Simulation summary

BaLaN7Si4 (P63mc, hexagonal) by r2SCAN meta-GGA -> lattice vibrational entropy at 50 K 14 J/(mol K), lattice vibrational entropy at 100 K 52 J/(mol K), lattice vibrational entropy at 200 K 131 J/(mol K), lattice vibrational entropy at 298 K 205 J/(mol K), lattice vibrational entropy at 600 K 380 J/(mol K), lattice vibrational entropy at 1000 K 532 J/(mol K)
C2CrGa2Mo3 (P3m1, trigonal) by r2SCAN meta-GGA -> formation energy relative to the convex hull 23 meV per atom, E_coh per atom 5.30 eV/atom, DOS at the Fermi level 0.40 per eV per atom, band value of the electronic specific heat coefficient 7.52 mJ/(mol K²), mass per unit volume 8.08 g cm⁻³
Cs2CdTe2 (Ibam) by r²SCAN+rVV10 -> lattice vibrational entropy at 50 K 72.5 J/(mol K), lattice vibrational entropy at 100 K 143.0 J/(mol K), lattice vibrational entropy at 200 K 224.5 J/(mol K), lattice vibrational entropy at 298 K 273.0 J/(mol K), lattice vibrational entropy at 600 K 360.0 J/(mol K), lattice vibrational entropy at 1000 K 423.5 J/(mol K)
NaCl-type HoP by r2SCAN meta-GGA -> formation energy relative to the convex hull 0.0 meV per atom, DOS at the Fermi level 0.08 per eV per atom, band value of the electronic specific heat coefficient 0.38 mJ/(mol K²), mass per unit volume 7.28 g cm⁻³; vs measured: density 7.304 g/cm³ (X-ray)
O4SiZn2-III by r²SCAN+rVV10, harmonic -> r2SCAN+rVV10 maximum phonon frequency ω_max 1037 cm-1, vibrational entropy at 298 K (dispersion-corrected r2SCAN) 128.8 J/(mol K), r2SCAN+vdW most imaginary phonon frequency (negative, or 0 if there are no imaginary modes) 0 cm-1; vs measured: O4SiZn2 (R-3): standard entropy 131.4 J/(mol K) (298.15 K, evaluated compilation)
Ca5O6Zn (C2/m, monoclinic), element: Zn by r²SCAN, harmonic -> ω_upper/ω_lower of the lowest phonon gap (r2SCAN, 1 if none) 1, vibrational zero-point energy at the r²SCAN level 53.0 meV per atom, S_vib(298 K, r2SCAN) 266 J/(mol K), r2SCAN Zn-projected mean phonon frequency ⟨ω⟩ 98 cm-1, Zn-sublattice mean force constant at the r2SCAN level 61 N/m, r2SCAN rms vibrational amplitude of Zn per Cartesian direction at 0 K 0.0591 Å
TaV2Te6 (C2/m) by r²SCAN+rVV10 -> formation energy relative to the convex hull 59 meV per atom, E_coh per atom 4.14 eV/atom, DOS at the Fermi level 0.37 per eV per atom, band value of the electronic specific heat coefficient 7.92 mJ/(mol K²), mass per unit volume 7.36 g cm⁻³, ΔE_f with SOC -0.447 eV/atom
co-substituted Cu9In4 (Pt on 4/36 Cu sites, Zn on 2/16 In sites) by r2SCAN meta-GGA -> relative formation volume -8.53 %, formation energy -0.114 eV/atom, energy relative to competing phases 0.050 eV/atom
Ta12TiW2Zr (Fm-3, cubic) by PBEsol+DMFT -> γ 26.58 mJ/(mol K²)
(Ta2O5)0.705(SiO2)0.214(La2O3)0.08 glass by r²SCAN+rVV10 (remark: a learned potential made the glass) -> phonon entropy S_ph (T = 300 K) 2.43 k_B per atom, zero-point energy 73.8 meV per atom
AlB4Fe4Ga (C2/m, monoclinic) by PBEsol+DMFT -> γ 56.59 mJ/(mol K²)
MgV(CO3)2 (R-3) by r²SCAN+U -> lattice vibrational entropy at 50 K 3 J/(mol K), lattice vibrational entropy at 100 K 23 J/(mol K), lattice vibrational entropy at 200 K 80 J/(mol K), lattice vibrational entropy at 298 K 133 J/(mol K), lattice vibrational entropy at 600 K 257 J/(mol K), lattice vibrational entropy at 1000 K 368 J/(mol K)
LaMgPd2Si2 (P-3m1) by r2SCAN meta-GGA -> formation energy relative to the convex hull 37 meV per atom, E_coh per atom 4.68 eV/atom, DOS at the Fermi level 0.48 per eV per atom, band value of the electronic specific heat coefficient 6.84 mJ/(mol K²), mass per unit volume 6.37 g cm⁻³
Y5Sn4 (Pnma) by r2SCAN meta-GGA -> formation energy relative to the convex hull 0.0 meV per atom, E_coh per atom 4.63 eV/atom, DOS at the Fermi level 0.47 per eV per atom, band value of the electronic specific heat coefficient 9.99 mJ/(mol K²), mass per unit volume 5.97 g cm⁻³, ΔE_f with SOC -0.893 eV/atom
CuGa2Y2 (C2/m, monoclinic) by r2SCAN meta-GGA -> formation energy relative to the convex hull 16 meV per atom, E_coh per atom 4.20 eV/atom, DOS at the Fermi level 0.44 per eV per atom, band value of the electronic specific heat coefficient 5.20 mJ/(mol K²), mass per unit volume 6.07 g cm⁻³
C6ScTi5 (C2/m, monoclinic) by r2SCAN meta-GGA -> formation energy relative to the convex hull 53 meV per atom, E_coh per atom 6.96 eV/atom, DOS at the Fermi level 0.22 per eV per atom, band value of the electronic specific heat coefficient 6.2 mJ/(mol K²), mass per unit volume 4.70 g cm⁻³
Al2Se2S (Imm2) by r²SCAN+rVV10 -> lattice vibrational entropy at 50 K 15.0 J/(mol K), lattice vibrational entropy at 100 K 46.5 J/(mol K), lattice vibrational entropy at 200 K 101.5 J/(mol K), lattice vibrational entropy at 298 K 142.5 J/(mol K), lattice vibrational entropy at 600 K 223.5 J/(mol K), lattice vibrational entropy at 1000 K 285.5 J/(mol K)
GaIn2Sc3 (P4/mmm, tetragonal) by r2SCAN meta-GGA -> formation energy relative to the convex hull 19 meV per atom, E_coh per atom 3.87 eV/atom, DOS at the Fermi level 0.56 per eV per atom, band value of the electronic specific heat coefficient 7.92 mJ/(mol K²), mass per unit volume 5.71 g cm⁻³
MoAs2 (C2/m), at 10 GPa by DFT (PBEsol) -> lowest zone-centre optic mode frequency (negative when imaginary) 149.5 cm-1, α_V/3 (300 K) 5.794 10⁻⁶/K, overall Grueneisen parameter (T = 300 K) 1.429, isobaric heat capacity at room temperature 69.51 J/(mol K), entropy at 298.15 K 81.69 J/(mol K)
K2NiF4-type Ba2O4Sn by r²SCAN+rVV10, harmonic, at constant volume -> isochoric heat capacity at 298 K from r2SCAN harmonic lattice dynamics 147.7 J/(mol K)
CoCs2FeS4 (Fddd, orthorhombic) by r²SCAN+rVV10 -> formation energy relative to the convex hull 13 meV per atom, E_coh per atom 3.95 eV/atom, DOS at the Fermi level 0.33 per eV per atom, band value of the electronic specific heat coefficient 6.16 mJ/(mol K²), mass per unit volume 3.73 g cm⁻³
Ga3Mg8Sn2 (Cmmm, orthorhombic) by r2SCAN meta-GGA -> formation energy relative to the convex hull 68 meV per atom, E_coh per atom 2.35 eV/atom, DOS at the Fermi level 0.26 per eV per atom, band value of the electronic specific heat coefficient 7.8 mJ/(mol K²), mass per unit volume 3.57 g cm⁻³, ΔE_f with SOC -0.143 eV/atom
AgInSbSe4 (Imma, orthorhombic) by r²SCAN+rVV10 -> formation energy relative to the convex hull 38 meV per atom, E_coh per atom 3.13 eV/atom, DOS at the Fermi level 0.36 per eV per atom, band value of the electronic specific heat coefficient 5.95 mJ/(mol K²), mass per unit volume 5.97 g cm⁻³, ΔE_f with SOC -0.347 eV/atom
BaNa2 (P63/mmc, hexagonal) by DFT (PBEsol) -> lowest zone-centre optic mode frequency (negative when imaginary) 32.50 cm-1, α_V/3 (300 K) 37.14 10⁻⁶/K, overall Grueneisen parameter (T = 300 K) 1.061, isobaric heat capacity at room temperature 78.06 J/(mol K), entropy at 298.15 K 152.28 J/(mol K)